formula; symmetry; case; functional; remark; result; experiment
Kurrol's salt potassium metaphosphate; -; -; r2SCAN shifted to the HSE06 gap; -; "long-wavelength refractive index 1.50; electronic part of the relative permittivity (εel) 2.25; index of refraction at 589 nm 1.51; birefringence in the long-wavelength limit 0.029; birefringence at 589 nm 0.030; Abbe coefficient 82"; KPO3 (amorphous): refractive index 1.474 (at 546.1 nm)
BaZrO3 (barium zirconate); I4/mcm, #140; -; HSE06; -; V/N 14.7 Å3/atom; BaZrO3 (Pm-3m): volume 14.73 Å³/atom (diffraction)
Zn2TiO4 (zinc orthotitanate); Fd-3m, #227; Al_{Zn} defect, 1 in 8; r2SCAN; -; "M_tot per cell 1 μB; maximum spin magnetic moment on a single atom 0.355 μB"; -
In4PdSr; Cmcm, #63; dilute Sc solute; r2SCAN; "it replaces Sr; with a chemical potential of -1.53 eV for the replaced atom"; impurity solution energy relative to its pure element -0.50 eV; -